Q: What does r2SCAN give for TiTa6Mo2 (C2/m)?
A: The calculated VBM–CBM gap is 0.00 eV.

Q: What does r2SCAN give for ScMgPt2 (P4/mmm)?
A: The ⟨q_Bader⟩(Sc) is 1.68 e, the ⟨q_Bader⟩(Mg) is 1.61 e and the ⟨q_Bader⟩(Pt) is -1.65 e.

Q: What does PBEsol give for SnGe3Si2N8 (R-3m) (remark: doubtful)?
A: The direction-averaged optical dielectric constant is 6.554, the lattice thermal conductivity at 300 K, averaged over x, y and z is 29.64 W/(m K), the lattice thermal conductivity perpendicular to the c axis at 300 K is 28.78 W/(m K), the κL,c(300 K) is 31.36 W/(m K), the Tr(κL)/3 at 300 K with zero isotopic mass variance is 31.02 W/(m K) and the directionally averaged long-wavelength refractive index is 2.560.

Task: estimate the r2SCAN result for Hf2Pt3Zn (P4mm).
Answer: modulus of rigidity 68.0 GPa, Young's modulus 182 GPa, Poisson's ratio (μ) 0.34, crystallographic density Dx 16.4 g/cm³, B 183 GPa and universal anisotropic index 1.1

Task: estimate the r²SCAN+rVV10 result for YCuTe2 (P3m1).
Answer: formation energy from the elements -1.05 eV per atom

Task: estimate the revM11 result for MgZn3Te4 (P3m1).
Answer: calculated minimum direct energy gap 6.480 eV
Measurements on MgZn3Te4 (alloy, F-43m) find a band gap of 2.4 eV (UV-vis-NIR transmittance).

Task: estimate the r²SCAN+U ΔSCF, scaled to measurement result for perovskite cesium calcium hydride.
Answer: estimated position of the lowest-energy 4f–5d absorption of trivalent cerium 2.39 eV

Q: What does PBEsol give for MgCd2ZnTe4 (R3m)?
A: The cell volume per atom is 32.4 Å³ per atom.

Q: What does r2SCAN give for Rh3In2Sn (P-3m1)?
A: The minimum rhodium–tin bond distance d_min is 2.76 angstrom and the minimum rhodium–indium bond distance d_min is 2.77 angstrom.

Q: What does rev-vdW-DF2 give for zinc-blende beryllium telluride?
A: The formation energy from the elements is -0.38 eV per atom.

Task: estimate the r2SCAN result for HfFeGe (P-62m) (remark: without LO-TO splitting).
Answer: maximum zone-center phonon frequency (no LO-TO splitting) 270 cm⁻¹

Q: What does HSE06 give for a nearest-neighbor Ti(Ga)–V(Ga) pair in monoclinic gallium oxide?
A: The (0/+) CTL above the VBM is 0.64 eV, the (0/+) CTL below the CBM is 3.54 eV, the (2-/0) CTL above the VBM is 1.69 eV and the (2-/0) CTL below the CBM is 2.49 eV.